DFT results

r2SCAN+U, by a search for non-collinear orders gives SnMnGeO₆ (P312, no. 149) a total magnetic moment allowing for noncollinear order of 0.00 μB per formula unit.
r2SCAN gives LaTaO4 (Cmc21) (-1% uniaxial strain along [010]) a min. optical phonon freq. at Γ (imag. as negative) of 54.03 cm-1, an orientationally averaged electronic relative permittivity ε_r,∞ of 4.700 and a n_∞ (orientational average) of 2.168. Experimentally, unstrained LaTaO4 (monoclinic P21/c) has an electronic permittivity of 4.63 (ceramic, 300 K, infrared reflectivity fit).
PBEsol+U gives MnTaRb₂F₆ (Fm-3m, no. 225) a computed E_g of 0.00 eV.
HSE06 gives BiTiTeO6 (P-31c) a largest sphere-integrated Ti moment magnitude of 0.14 μB and a largest sphere-integrated Te moment magnitude of 0.12 μB.
r2SCAN+rVV10 predicts that BaAgAs2 (Cmcm) has a small-sphere absorption in water over the 400–700 nm range of 22 μm²/μm³ and a small-sphere absorption in water over the 700–1350 nm range of 7.5 μm²/μm³.
HSE06 gives RuMnTaSi (F-43m, no. 216) a computed E_g of 0.61 eV.
MACE-MPA-0 (machine-learned potential) predicts that Al₂Rb₂As₂O (C2/m, no. 12) (remark: without LO-TO splitting) has a maximum zone-center phonon frequency (no LO-TO splitting) of 816 cm-1.
r2SCAN+SOC gives SnCaP₄O₁₂ (C2/c, no. 15) a magnitude of the valence-band spin splitting of 0.00 meV, an α (VB spin splitting) of 0.00 eV Å, a spin splitting Δ_CB of 0.00 meV and a linear spin-splitting coefficient of the conduction band of 0.00 eV Å.
HSE06 gives Pd2Tl3 (P-3m1) (-0.8% biaxial strain in the (10-10) plane) a V/N of 22.1 Å^3/atom.
r2SCAN+rVV10 predicts that tetragonal BaSe₃(101) grown on InSe(0001) (P-6m2), fit 2 has a W_sep of 0.279 J/m2, a shortest nearest-neighbor distance across the interface of 3.09 angstrom and a dipole potential step across the interface of -0.109 eV.
r2SCAN gives Al₄CuCa₃ (Pmmn, no. 59) a N_3d(E_F) of Ca in states/(eV·Ca atom) of 0.34, a N_3d(E_F) of Cu in states/(eV·Cu atom) of 0.12 and a N_3p(E_F) of Al in states/(eV·Al atom) of 0.51.
r2SCAN gives MnFe3Al2 (Cmmm) a d ln M/d ln V of 0.95 and a modulus of hydrostatic compression of 127 GPa.
PBEsol gives rhombohedral perovskite NbKO₃ (under uniaxial strain of +1% in the [1-100] direction) (remark: doubtful: the cells may differ in a second way, such as a distortion that only some of them made, so their differences needn't come from the stated change) a V/N of 12.9 Å^3/atom. As measured, unstrained NbKO3 (P4mm) has a volume of 12.98 Å³/atom (diffraction).
r2SCAN gives Sn₄AgCu₃Sr₂ (P-4m2, no. 115) a width of the hyperbolic frequency range of 0.00 eV and an avg. Im ε_inter for λ from 800 to 2500 nm of 26.
PBEsol predicts that SnMgCs₂Te₄ (I-42m, no. 121) has a min. optical phonon freq. at Γ (imag. as negative) of 40.46 cm-1, an orientationally averaged electronic relative permittivity ε_r,∞ of 6.648 and a n_∞ (orientational average) of 2.578.
r2SCAN predicts that alpha-ZrBaF₆ (temperature: 300 K) has a 50% thermal conductivity accumulation frequency of 43 cm-1 and a 90% thermal conductivity accumulation frequency of 302 cm-1.
r2SCAN with HSE06 band edges predicts that O vacancy in K2Cd(SeO3)2 (R-3m) (in the growth that favours it most) has a formation energy for E_F in the middle of the band gap of 1.44 eV.
CAM-B3LYP predicts that ordered Cd₀.₈Zn₀.₂S (I-4m2, no. 119) has a V/N of 24.4 Å^3/atom.
r2SCAN+rVV10 gives C₆H₈N₂O₄S (P2₁/m, no. 11) a hydrostatic pressure coefficient of the energy gap of -43.2 meV/GPa, a computed slope of E_g versus the natural logarithm of volume of 0.64 eV, a computed rate of change of the minimum vertical gap with the natural logarithm of volume of 0.19 eV and a modulus of hydrostatic compression of 14.8 GPa.
r2SCAN predicts that Zn₂CuCa₂AsP₂ (P6₃mc, no. 186) has a magnetic moment of 0.00 μ_B/atom.
r2SCAN predicts that Hf₂Ti₂CN₃ (Imm2, no. 44) has a formation enthalpy of -1.72 eV per atom.
r2SCANh predicts that WThO₅ (P-1, no. 2) has a computed E_g of 4.35 eV.
r2SCAN predicts that Cd₅Mg₂Te₇ (R3m, no. 160) (under biaxial strain of +1.5% in the (0001) plane) has a hole effective mass (harmonic mean over directions) of 0.302 m₀, an energy difference ΔE with respect to the unstrained lattice of 3.177 meV/atom and an average in-plane stress (tensile positive) of 1.044 GPa.
r2SCAN+rVV10 gives Mg₃Cs₂SiAs₄ (C222, no. 21) an effective mass of electrons of 0.51 m₀.
PBEsol gives IrAgCs₂Cl₆ (Fm-3m, no. 225) a min. optical phonon freq. at Γ (imag. as negative) of 51.01 cm-1.
r2SCAN+rVV10 predicts that Sc₃C (R-3c, no. 167) has a mean density of states in a window of roughly ±0.2 eV centred on E_F of 1.310 states/eV per atom.
r2SCAN predicts that Ti3NiIr2In2Ga (Amm2) has an unsigned quadrupole coupling constant (QCC) of In of 161 MHz, a maximum indium nuclear quadrupole resonance (NQR) frequency of 26.6 MHz, a Ga-site V_zz of 4.48 ×10²¹ V/m², a η_Q(Ga) of 0.47, an unsigned quadrupole coupling constant (QCC) of Ga of 18.5 MHz and a maximum gallium nuclear quadrupole resonance (NQR) frequency of 9.60 MHz.
vdW-DF3-opt2 gives Ag3AuSe2 (R32) a hole effective mass (harmonic mean over directions) of 0.745 m₀.
r2SCAN gives MoNb₃ (P4/mmm, no. 123) an electronic DOS at the Fermi energy of 1.16 per eV per atom.
r2SCAN+U gives VSrO₃ (P-1, no. 2) (temperature: 600 K) an intragrain lattice thermal conductivity along a for a grain size of 100 nm of 1.9 W/(m K), a κ_L ∥ b (within one 100 nm grain) of 1.2 W/(m K) and an intragrain lattice thermal conductivity along c for a grain size of 100 nm of 1.2 W/(m K).
r2SCAN predicts that K2NaPuF8 (I4/mmm) has a μ_Pu of 2.76 μB.
r2SCAN predicts that the (110) surface plane of ScY₃S₆ (Pnnm, no. 58) has a surface formation energy of 0.85 J/m2.